{"formula": "Li3BeAsS", "sg": "P4/nmm", "xc": "HSE06", "theoretical band gap [eV]": 1.9}
{"formula": "GaAlO3", "sg": "R3m, No. 160", "case": "+0.5% (0001) biaxial strain", "xc": "LDA", "remark": "doubtful: it relaxed to a cell whose proportions differ from the given one's by over 8%", "mean electron mass [m_e]": 0.31}
{"formula": "Al2SeS", "sg": "Pmn21, No. 31", "case": "-0.8% axial strain in the [100] direction", "xc": "HSE06@PBE", "theoretical smallest direct gap [eV]": 2.500}
{"formula": "KTaSe3", "sg": "Pm-3m", "xc": "PBE", "density of states within about 0.2 eV of the Fermi level [states/eV per atom]": 0.413}
{"formula": "4H-SiC, doped with 10^19.5 cm⁻³ Ga and 10^20.7 cm⁻³ Ge, grown at 2200 °C with anion share 1", "xc": "HSE06 defect energies in mass action", "log10 of the holes per cm³": 17.49, "supersaturation [eV]": -0.0800}
{"formula": "2H-YCuO2", "sg": "P63/mmc", "xc": "DD-r2SCANH with spin-orbit coupling", "excess of the least direct gap over the band gap by DD-r2SCANH [eV]": 0.11}
{"formula": "double perovskite Ca2LuTaO6", "xc": "r2SCANh", "net moment [μB/atom]": 0.0}
{"formula": "Mg(ClO4)2·4H2O", "sg": "C2/m", "xc": "r2SCAN+rVV10", "density [g/cm³]": 2.20, "energy above competing phases [meV/atom]": 54, "cohesive energy [eV/atom]": 3.34}
{"formula": "ScVRu2", "sg": "Fm-3m, No. 225", "xc": "r2SCAN", "volume [Å³/atom]": 15}
{"formula": "RbMnF4", "sg": "P2, No. 3", "experiment": "RbMnF4 (P21/c): volume = 15.33 Å³/atom (293 K, diffraction)", "xc": "PBE", "volume [Å³/atom]": 18}
{"formula": "AlCl3", "sg": "C2/m, No. 12", "case": "two-dimensional structure, 2-layer", "xc": "r2SCAN+D3(BJ)", "cleavage energy [J/m2]": 0.2}
{"formula": "Rh3BeH", "sg": "P4/mmm", "xc": "PBEsol", "density [g/cm³]": 10.51, "states at Fermi level [per eV per atom]": 1.01}
{"formula": "zinc blende SiC", "case": "external pressure of 6 GPa", "experiment": "SiC (β, F-43m) at ambient pressure: density = 3.2 g/cm³ (powder); SiC (β, cubic, F-43m) at ambient pressure: a = 4.36 Å (300 K)", "xc": "PBEsol", "lattice constant a [Å]": 4.322, "density [g/cm³]": 3.299, "mean distance to the nearest neighbour [Å]": 1.871, "shortest distance from Si to its first shell of neighbours [Å]": 1.871, "longest distance from Si to its first shell of neighbours [Å]": 1.871, "change in volume [%]": -2.549}
{"formula": "BaY2NiO5", "sg": "Immm, No. 71", "xc": "r2SCAN", "shear modulus [GPa]": 76, "Young's modulus [GPa]": 195}
{"formula": "Rb2PtH4", "sg": "I4/mmm, No. 139", "xc": "r2SCAN", "density [g/cm³]": 4.20, "energy above competing phases [meV/atom]": -37, "cohesive energy [eV/atom]": 2.84}
{"formula": "AlBP2", "sg": "P-4m2", "case": "+2% uniaxial strain along [100]", "xc": "PET-OMAD-S (machine-learned potential)", "volume [Å³/atom]": 16}
{"formula": "Pd2CdZn", "sg": "I4/mmm, No. 139", "case": "spin-unpolarized", "xc": "r2SCAN", "shear modulus [GPa]": 44, "Young's modulus [GPa]": 118}
{"formula": "Co2Ni3Al6", "sg": "P4/mmm, No. 123", "xc": "r2SCAN", "volume [Å³/atom]": 13}
{"formula": "Sb2Se3", "sg": "Pnma, No. 62", "case": "two-dimensional structure, 2-layer", "xc": "BLYP+D3", "cleavage energy [J/m2]": 0.5}
{"formula": "Sn2GeSi", "sg": "P-4m2, No. 115", "case": "external pressure of 6 GPa", "xc": "PBEsol", "theoretical smallest direct gap [eV]": 0.345}
{"formula": "Li2CaSiO4", "sg": "I-42m, No. 121", "xc": "r2SCAN+U", "density [g/cm³]": 2.97, "energy above competing phases [meV/atom]": -19}
{"formula": "KNa3O2", "sg": "Pn-3m", "xc": "PET-OMAD-S (machine-learned potential)", "shear modulus (Hill average) [GPa]": 9.87, "Young's modulus (Hill average) [GPa]": 27.49, "highest zone-centre vibration of the computed cell [cm⁻¹]": 395.5, "energy of mixing from Na2O and K2O in the Fm-3m structure [meV/atom]": 65.67, "Poisson's ratio (Hill average)": 0.393, "longitudinal speed of sound in a polycrystal [km/s]": 4.853}
{"formula": "BaSrCd", "sg": "I4mm, No. 107", "xc": "r2SCAN", "density [g/cm³]": 4.28, "cohesive energy [eV/atom]": 1.88}
{"formula": "Cs3As2Br9", "sg": "P-3m1, No. 164", "xc": "HSE06", "theoretical band gap [eV]": 2.5}